Simulation summary

orthorhombic ZnCrO(AsO4) in Pnma, #62 was studied in r²SCAN+U, where its volume per atom equals 12 Å3/atom. Within SevenNet-l3i5 (machine-learned potential), monoclinic Cd4HgTe2Se3 in Cm, #8 (ε_biax = +1.5% in the (100) plane) is found to have a volume per atom of 33 Å3/atom. tetragonal Co2ZrGe2 in I4/mmm, #139 (ε_biax = +0.8% in the (110) plane) was studied in HSE06, where its volume per atom equals 14 Å3/atom. Within HSEsol, YGaO3 in R3c is found to have a volume per atom of 11 Å3/atom. Within rev-vdW-DF2, rhombohedral In3GaSe2S2 in R3m, #160 (ε_biax = +2% in the (0001) plane) is found to have a volume per atom of 28 Å3/atom. Within r2SCAN, UMn2 in Fd-3m is found to have a volume per atom of 16 Å3/atom. Experiment gives it a volume of 15.36 Å³/atom (diffraction). monoclinic LiAsO2 in P21/m, #11 was studied in PBEsol+D3(BJ) (remark: doubtful: it relaxed to a cell whose proportions differ from the given one's by over 8%), where its volume per atom equals 12 Å3/atom. Within r2SCAN, tetragonal Cu2PdCl4 in I4/m, #87 is found to have a volume per atom of 23 Å3/atom. tetragonal K2CdFeF6 in I4/mmm, #139 was studied in r²SCAN+U, where its volume per atom equals 15 Å3/atom. Hf3Zn2In in P4/mmm (-0.5% uniaxial strain along [001]) was studied in PBEsol, where its volume per atom equals 18 Å3/atom. Within r2SCAN, Mg2SbSe in R-3m is found to have a volume per atom of 23 Å3/atom. tetragonal CuTi2P3 in P-4m2, #115 was studied in PBEsol, where its volume per atom equals 14 Å3/atom. HfAu5 in C2/m was studied in r2SCAN, where its volume per atom equals 18 Å3/atom. orthorhombic LaGaO3 in Imma, #74 was studied in r2SCAN, where its volume per atom equals 12 Å3/atom. In the lab, LaGaO3 (Pnma) shows a volume of 11.74 Å³/atom (diffraction). Within r2SCAN, trigonal Mg3Pb2HgS6 in P3m1, #156 is found to have a volume per atom of 27 Å3/atom. Within PBEsol, rhombohedral CaAl2 in R-3m, #166 is found to have a volume per atom of 23 Å3/atom. Experimentally, CaAl2 (Fd-3m) has a volume of 21.49 Å³/atom (diffraction). rhombohedral LiCrTe2 in R-3m, #166 was studied in r2SCAN, where its volume per atom equals 29 Å3/atom. rhombohedral Li6LaAs3 in R-3m, #166 was studied in r2SCAN, where its volume per atom equals 17 Å3/atom. monoclinic SnV3O9 in Cc, #9 was studied in r²SCAN+U, where its volume per atom equals 16 Å3/atom. Within r2SCAN, monoclinic KBi(NH3) in Cm, #8 is found to have a volume per atom of 18 Å3/atom. monoclinic Cu2HgSiTeS3 in Cm, #8 was studied in r2SCAN, where its volume per atom equals 21 Å3/atom. hexagonal OsB (spin polarization neglected) was studied in r2SCAN, where its volume per atom equals 10 Å3/atom. Sc5In4Ga in P4/mmm was studied in r2SCAN, where its volume per atom equals 22 Å3/atom. Within r2SCAN, orthorhombic Sc2AsSe in Pmmn, #59 is found to have a volume per atom of 20 Å3/atom. Within r2SCAN, hexagonal Sc3BiN2 in P63/mmc, #194 is found to have a volume per atom of 16 Å3/atom. TiGeTe in P4/nmm was studied in MACE-MPA-0 (machine-learned potential), where its volume per atom equals 19 Å3/atom. Within PET-MAD-S 1.6 (machine-learned potential), monoclinic YScC in P2/m, #10 is found to have a volume per atom of 20 Å3/atom. Within MACE-MPA-0+D3(BJ) (machine-learned potential), LuGaO3 in R-3c is found to have a volume per atom of 11 Å3/atom. Within HISS, orthorhombic BaCaZnBiAs in Cmc21, #36 is found to have a volume per atom of 30 Å3/atom. orthorhombic Ta2NbWCo2 in Fmm2, #42 was studied in MACE-MPA-0 (machine-learned potential), where its volume per atom equals 15 Å3/atom. Within PET-OMAD-S (machine-learned potential), monoclinic Rh6SnPb in Cm, #8 is found to have a volume per atom of 15 Å3/atom. Within rVV10, C6F15P in R-3 is found to have a volume per atom of 12 Å3/atom. Experimentally, it has a volume of 12.85 Å³/atom (100 K, diffraction).